Simulation summary

- PbHfO3 (lead hafnate) (R-3, rhombohedral): r²SCAN (remark: doubtful) mean κ_lat (T = 300 K) 6.808 W/m-K, phonon thermal conductivity perpendicular to the c-axis at 300 K 9.719 W/m-K, isotopically pure lattice thermal conductivity κ_pure at 300 K, averaged over x, y and z 6.819 W/m-K
- CdMg2O4Zn (P-4m2, tetragonal), at a pressure of 8 GPa: PET-OMat-S (machine-learned potential) mean κ_lat (T = 300 K) 17.82 W/m-K, phonon thermal conductivity perpendicular to the c-axis at 300 K 23.01 W/m-K, lattice thermal conductivity κL along c at 300 K 7.442 W/m-K, isotopically pure lattice thermal conductivity κ_pure at 300 K, averaged over x, y and z 18.89 W/m-K
- As2BaNa4 (R-3m, rhombohedral): r²SCAN mean κ_lat (T = 300 K) 0.653 W/m-K, phonon thermal conductivity perpendicular to the c-axis at 300 K 0.719 W/m-K, lattice thermal conductivity κL along c at 300 K 0.520 W/m-K, isotopically pure lattice thermal conductivity κ_pure at 300 K, averaged over x, y and z 0.653 W/m-K
- antifluorite sodium selenide: PET-OMAD-S (machine-learned potential) mean κ_lat (T = 300 K) 3.391 W/m-K, isotopically pure lattice thermal conductivity κ_pure at 300 K, averaged over x, y and z 3.420 W/m-K
- BiOSe (I4/mmm, tetragonal), uniaxial strain ε = +2% along [001]: PET-OMat-S (machine-learned potential) mean κ_lat (T = 300 K) 1.946 W/m-K, phonon thermal conductivity perpendicular to the c-axis at 300 K 2.350 W/m-K, lattice thermal conductivity κL along c at 300 K 1.135 W/m-K, isotopically pure lattice thermal conductivity κ_pure at 300 K, averaged over x, y and z 1.955 W/m-K
- Si2Se3S (C2): r²SCAN mean κ_lat (T = 300 K) 7.466 W/m-K, isotopically pure lattice thermal conductivity κ_pure at 300 K, averaged over x, y and z 7.789 W/m-K
- Al4As3P (R3m, rhombohedral), at a pressure of 2 GPa: PET-OMAD-S (machine-learned potential) mean κ_lat (T = 300 K) 43.16 W/m-K, phonon thermal conductivity perpendicular to the c-axis at 300 K 48.08 W/m-K, isotopically pure lattice thermal conductivity κ_pure at 300 K, averaged over x, y and z 43.16 W/m-K
- AlN (F-43m): PET-MAD-S 1.6 (machine-learned potential) mean κ_lat (T = 300 K) 293.8 W/m-K, isotopically pure lattice thermal conductivity κ_pure at 300 K, averaged over x, y and z 294.3 W/m-K; vs observed: AlN (P63mc): thermal conductivity = 260 W/(m K) (substrate ceramic)
- cubic iron disulfide, at a pressure of 10 GPa: PET-MAD-S 1.6 (machine-learned potential) mean κ_lat (T = 300 K) 52.81 W/m-K, isotopically pure lattice thermal conductivity κ_pure at 300 K, averaged over x, y and z 56.16 W/m-K; vs observed: FeS2 (Pa-3) at ambient pressure: thermal conductivity = 47.8 W/(m K) (single crystal, 295 K)